DFT results

| compound | symmetry | system | theory | result | experimental value |
|---|---|---|---|---|---|
| D03 Fe₃Ga | No. 225 | - | revPBE | a 5.813 Å | a = 5.812 Å |
| CuAlSe2 | P42/m | - | DFT-HSE06 | a 6.103 Å; lattice constant c 6.180 Å; mass density 3.585 g cm⁻³; average nearest-neighbor distance ⟨d_NN⟩ 2.323 Å; distance from selenium to the closest atom in its first coordination shell 2.292 Å; distance from Se to its farthest first-shell neighbor 2.416 Å | CuAlSe2 (chalcopyrite, I-42d): density = 4.7 g/cm³ |
| lead hafnium oxide | No. 55 | - | revPBE+D3 | a 5.863 Å; cell parameter along the b axis 11.772 Å; lattice constant c 8.205 Å | a = 5.858, b = 11.722, c = 8.225 Å (diffraction, on the paper's own axes) |
| Al₅P₂AsSb₂ | No. 160 | - | DFT-r2SCAN | a 4.095 Å; lattice constant c 100.7 Å; mass density 3.510 g cm⁻³; average nearest-neighbor distance ⟨d_NN⟩ 2.464 Å | - |
| sodium radium arsenide Na₂RaAs₂ | No. 139 | P substituting for As, 1 in 18 | DFT-r2SCAN | a 4.792 Å; lattice constant c 12.18 Å; mean distance between the dopant and the closest atom 2.430 Å; ΔV/V (per-atom volumes) -0.454 % | - |
| CaCoRuSiGe | No. 99 | - | DFT-r2SCAN | a 4.046 Å; lattice constant c 20.09 Å; mass density 6.074 g cm⁻³; average nearest-neighbor distance ⟨d_NN⟩ 2.490 Å | - |
| Ge3Si2C | I-4m2 | at 2.5 GPa | DFT-r2SCAN | a 3.667 Å; lattice constant c 15.70 Å; mass density 4.500 g cm⁻³; average nearest-neighbor distance ⟨d_NN⟩ 2.221 Å; distance from silicon to the closest atom in its first coordination shell 2.322 Å; distance from Si to its farthest first-shell neighbor 2.330 Å | - |
| Mn2Ga5 | P4/mbm | - | DFT-PBEsol | a 8.651 Å; lattice constant c 2.648 Å; mass density 7.684 g cm⁻³; average nearest-neighbor distance ⟨d_NN⟩ 2.580 Å; distance from gallium to the closest atom in its first coordination shell 2.550 Å; distance from Ga to its farthest first-shell neighbor 2.813 Å | a = 8.859, c = 2.709 Å (293 K, diffraction) |